Computed values

La3FeGaS7 (P63), spins ferromagnetic by GGA-PBEsol (remark: doubtful: the run may have ended in a false, metastable or unconverged electronic or spin state) → volume 21 Å³ per atom [lab value: La3FeGaS7 (P63): volume = 22.52 Å³/atom (173 K, diffraction)]
orthorhombic Cs$_{2}$AgPbBr$_{3}$Cl$_{3}$ (Fmm2) by vdW-DF3-opt1 → volume 32 Å³ per atom
MgNi2O3 (Immm) by r²SCAN+rVV10 → volume 9 Å³ per atom
tetragonal ZrAuAl$_{5}$ (P4/mmm) by GGA-PBEsol → volume 18 Å³ per atom
Cu$_{0.254}$Pt$_{0.746}$ (Fm-3m), randomly substituted solid solution by r2SCAN meta-GGA → volume 14 Å³ per atom
ScSi3N5 (Pna21) by r2SCAN meta-GGA → volume 11 Å³ per atom
tetragonal Ti$_{5}$Tc$_{4}$Cu (P4/mmm) by r2SCAN meta-GGA → volume 15 Å³ per atom
tetragonal Mg$_{2}$CdZnTe$_{4}$ (P-4m2), +2% biaxial strain in the (110) plane by r2SCAN meta-GGA → volume 33 Å³ per atom
rhombohedral Y$_{8}$As$_{3}$PSe$_{4}$ (R-3m) by r2SCAN meta-GGA → volume 24 Å³ per atom
Ti23N40 (I4/mmm) by r2SCAN meta-GGA → volume 11 Å³ per atom
barite-type BaMnO$_{4}$ by r2SCAN meta-GGA → volume 15 Å³ per atom [lab value: volume = 15.10 Å³/atom (diffraction)]